[DFT (PBE)] Zn2Au2Cr3O12 (C2): atomic volume = 21.4 Å^3/atom
[PET-OMat-S (machine-learned potential)] tetragonal LaLuS₂ (P4/mmm, No. 123): atomic volume = 22.6 Å^3/atom
[DFT (r2SCAN)] MgV8O9 (C2/m): atomic volume = 9.7 Å^3/atom
[DFT (PBE)] OsTe2 (Pa-3): atomic volume = 22.6 Å^3/atom [lab value: volume = 21.81 Å³/atom (diffraction)]
[DFT (r2SCAN)] cubic LiAg₂AlF₆ (Fm-3m, No. 225): atomic volume = 11.1 Å^3/atom
[DFT (r2SCAN)] cubic Li₂AgIn (F-43m, No. 216): atomic volume = 17.5 Å^3/atom [lab value: volume = 17.74 Å³/atom (diffraction)]
[r2SCAN+rVV10] TeCl2 (C2): atomic volume = 28.7 Å^3/atom
[DFT (r2SCAN)] Ba4Sn3SiO12 (Im-3m): atomic volume = 13.2 Å^3/atom
[HSEsol] orthorhombic Na₂AgP (Cmcm, No. 63): atomic volume = 21.2 Å^3/atom
[r2SCAN+rVV10] monoclinic In₆Te₂Se₇ (Cm, No. 8): atomic volume = 28.9 Å^3/atom
[DFT-LDA] MoP (P-6m2): atomic volume = 13.9 Å^3/atom [lab value: volume = 14.35 Å³/atom (diffraction)]
[rev-vdW-DF2] tetragonal LaGaOI₂ (P4/nmm, No. 129): atomic volume = 28.7 Å^3/atom
[DFT (PBEsol)] rock-salt SrS (Fm-3m), at 2 GPa: atomic volume = 25.7 Å^3/atom [lab value: SrS (Fm-3m) at ambient pressure: volume = 27.26 Å³/atom (diffraction)]
[r2SCAN+rVV10] rhombohedral GaSiS (R-3m, No. 166): atomic volume = 21.3 Å^3/atom
[DFT (r2SCAN)] blue gold (AuIn₂), (111) plane strained biaxially by +2%: atomic volume = 24.2 Å^3/atom [lab value: unstrained AuIn2 (Fm-3m): volume = 22.91 Å³/atom (diffraction)]
[DFT (r2SCAN)] cubic ZrNi₄Sn (F-43m, No. 216): atomic volume = 13.5 Å^3/atom
[hybrid DFT (HSE06)] monoclinic Li₃Ni₂RuO₆ (C2/m, No. 12): atomic volume = 9.0 Å^3/atom
[revPBE] perovskite MgCNi₃, (001) plane strained biaxially by -2.4%: atomic volume = 11.0 Å^3/atom
[PET-OMAD-S (machine-learned potential)] hexagonal LuAuGe (P6₃mc, No. 186), (0001) plane strained biaxially by +4.5%: atomic volume = 20.7 Å^3/atom [lab value: unstrained LuAuGe (P63mc): volume = 19.68 Å³/atom (diffraction)]
[DFT (r2SCAN)] orthorhombic Th₂TcN₃ (Immm, No. 71): atomic volume = 14.9 Å^3/atom
[DFT (PBE)] CsBaNbO4 (Cmcm): atomic volume = 21.9 Å^3/atom
[DFT (r2SCAN)] hexagonal Tl₂S (P6₃mc, No. 186): atomic volume = 31.7 Å^3/atom [lab value: Tl2S (R3): volume = 28.71 Å³/atom (diffraction)]
[HSE06+D3] rhombohedral ordered HgSe₀.₅S₀.₅ (R3m, No. 160): atomic volume = 26.5 Å^3/atom
[PET-MAD-S 1.6 (machine-learned potential)] cubic TaBe₂ (Fd-3m, No. 227): atomic volume = 11.4 Å^3/atom